Computed values

Within PBEsol+DMFT, CoPd₅Cu₆Sn₄ (No. 69) is found to have an electronic specific heat coefficient of 41.95 mJ/(mol K²).
MgMn5P3 (Cmcm) was studied in DFT-r2SCAN, where its ΔE_hull equals 163 meV atom⁻¹, its cohesive energy equals 3.53 eV per atom, its total DOS at the Fermi energy equals 0.29 per eV per atom, its band value of the electronic specific heat coefficient equals 6.21 mJ/(mol K²) and its ρ_calc equals 4.72 g/cc.
Ba₂ZnSe₂F₂ (No. 115) was studied in DFT-r2SCAN, where its C_V,m at 50 K equals 61.6 J/(mol K), its C_V,m at 100 K equals 119.7 J/(mol K), its C_V,m at 200 K equals 156.1 J/(mol K), its C_V,m at 298 K equals 165.9 J/(mol K), its C_V,m at 600 K equals 172.2 J/(mol K) and its C_V,m at 1000 K equals 173.6 J/(mol K).
V₆CoSi (No. 200) was studied in DFT-r2SCAN, where its ΔE_hull equals 30 meV atom⁻¹, its cohesive energy equals 4.98 eV per atom, its total DOS at the Fermi energy equals 1.28 per eV per atom, its band value of the electronic specific heat coefficient equals 24.24 mJ/(mol K²) and its ρ_calc equals 6.49 g/cc.
Within DFT-r2SCAN, Ca2Au6Ga (P-3m1) is found to have a ΔE_hull of 23 meV atom⁻¹, a cohesive energy of 3.65 eV per atom, a total DOS at the Fermi energy of 0.40 per eV per atom, a band value of the electronic specific heat coefficient of 8.55 mJ/(mol K²), a ρ_calc of 12.09 g/cc and an E_form (SOC) of -0.594 eV per atom.
Within PBEsol+DMFT, Cr₆Al₂GaB₆ (No. 12) is found to have an electronic specific heat coefficient of 22.86 mJ/(mol K²).
Zr₂NbIn (No. 123) was studied in PBEsol+DMFT, where its electronic specific heat coefficient equals 9.800 mJ/(mol K²).
Pd₆AuZn₂ (No. 69) was studied in DFT-r2SCAN, where its ΔE_hull equals 26 meV atom⁻¹, its cohesive energy equals 3.76 eV per atom, its total DOS at the Fermi energy equals 0.45 per eV per atom, its band value of the electronic specific heat coefficient equals 9.63 mJ/(mol K²), its ρ_calc equals 12.01 g/cc and its E_form (SOC) equals -0.322 eV per atom.
Within PBEsol+DMFT, ZrNbCo₄ (No. 216) is found to have an electronic specific heat coefficient of 31.788 mJ/(mol K²).
Zr₃PtNi₂Zn₃ (No. 189) was studied in PBEsol+DMFT, where its electronic specific heat coefficient equals 14.148 mJ/(mol K²).
Within DFT-r2SCAN, Au₅As₃ (No. 38) is found to have a ΔE_hull of 95 meV atom⁻¹, a cohesive energy of 3.15 eV per atom, a total DOS at the Fermi energy of 0.27 per eV per atom, a band value of the electronic specific heat coefficient of 5.12 mJ/(mol K²), a ρ_calc of 12.86 g/cc and an E_form (SOC) of 0.068 eV per atom.
La–Ni–P amorphous alloy (50 at.% La, 44 at.% Ni and 6 at.% P) was studied in DFT-r2SCAN (remark: a learned potential made the glass), where its vibrational entropy at 300 K equals 5.53 k_B per atom and its phonon zero-point energy equals 19.6 meV atom⁻¹.
Within DFT-r2SCAN, Sr6PtAu3 (P21/c) is found to have a ΔE_hull of 36 meV atom⁻¹, a cohesive energy of 3.36 eV per atom, a total DOS at the Fermi energy of 0.52 per eV per atom, a band value of the electronic specific heat coefficient of 12.2 mJ/(mol K²), a ρ_calc of 6.24 g/cc and an E_form (SOC) of -0.672 eV per atom.
Na2O2 (P-62m) was studied in r2SCAN, harmonic, at constant volume, where its r2SCAN harmonic phonon heat capacity at 298 K equals 83.6 J/(mol K). Measurements on it find a heat capacity of 89.2 J/(mol K) (298.15 K, evaluated compilation).
HfPd8Sn2 (C2/m) was studied in DFT-r2SCAN, where its ΔE_hull equals 76 meV atom⁻¹, its cohesive energy equals 4.73 eV per atom, its total DOS at the Fermi energy equals 0.45 per eV per atom, its band value of the electronic specific heat coefficient equals 11.8 mJ/(mol K²), its ρ_calc equals 11.69 g/cc and its E_form (SOC) equals -0.572 eV per atom.
Within PBEsol+DMFT, Ru5Cu2Ni (R-3m) is found to have an electronic specific heat coefficient of 39.920 mJ/(mol K²).
Sr₃Rh₂Zn (No. 167) was studied in DFT-r2SCAN, where its ΔE_hull equals 42 meV atom⁻¹, its cohesive energy equals 3.25 eV per atom, its total DOS at the Fermi energy equals 0.33 per eV per atom, its band value of the electronic specific heat coefficient equals 4.62 mJ/(mol K²) and its ρ_calc equals 5.34 g/cc.
Within DFT-r2SCAN, La₂MnTiS₆ (No. 14) is found to have a C_V,m at 50 K of 64 J/(mol K), a C_V,m at 100 K of 144 J/(mol K), a C_V,m at 200 K of 211 J/(mol K), a C_V,m at 298 K of 231 J/(mol K), a C_V,m at 600 K of 245 J/(mol K) and a C_V,m at 1000 K of 248 J/(mol K).
Within DFT-r2SCAN, full-Heusler Ni₂ZrIn is found to have a ΔE_hull of 1 meV atom⁻¹, a cohesive energy of 4.79 eV per atom, a total DOS at the Fermi energy of 0.80 per eV per atom, a band value of the electronic specific heat coefficient of 7.52 mJ/(mol K²) and a ρ_calc of 8.72 g/cc.
LaRuGe₃ (No. 107) was studied in PBEsol+DMFT, where its electronic specific heat coefficient equals 4.585 mJ/(mol K²).
InVO4 (Cmcm) was studied in PET-OMAD-S (machine-learned potential), where its orientation-averaged linear thermal expansion coefficient α_L(300 K) equals 5.348 ×10⁻⁶ K⁻¹, its Grüneisen parameter at room temperature equals 0.537, its heat capacity at room temperature under constant pressure equals 111.90 J/(mol K) and its standard entropy at 298.15 K equals 118.68 J/(mol K).
Within PET-OMAD-S (machine-learned potential), Au3TaSe4 (P-43m) is found to have a lowest Γ-point phonon frequency excluding acoustic modes (imaginary reported as negative) of 31.58 cm⁻¹, an orientation-averaged linear thermal expansion coefficient α_L(300 K) of 6.293 ×10⁻⁶ K⁻¹, a Grüneisen parameter at room temperature of 0.455, a heat capacity at room temperature under constant pressure of 192.48 J/(mol K) and a standard entropy at 298.15 K of 354.72 J/(mol K).
Within DFT-r2SCAN, Co–Nb–Si amorphous alloy (75 at.% Co, 10 at.% Nb and 15 at.% Si) (remark: a learned potential made the glass; some cells are partly ordered) is found to have a vibrational entropy at 300 K of 3.46 k_B per atom and a phonon zero-point energy of 38.9 meV atom⁻¹.
Sc₂Mo₃GeSi₃ (No. 62) (element: Ge) was studied in a learned potential, harmonic, on a structure that the potential relaxed and DFT didn't, where its upper edge divided by lower edge of the lowest-frequency gap in the phonon spectrum computed with a machine-learning force field (1 without a gap) equals 1.11, its ZPE (MLIP) equals 47.6 meV atom⁻¹, its harmonic lattice entropy at 298 K from ML force field phonons equals 209.7 J/(mol K), its MLIP-predicted mean germanium phonon frequency equals 207 cm⁻¹ and its MLIP-predicted per-axis RMS thermal displacement of Ge atoms at 298 K equals 0.061 Å.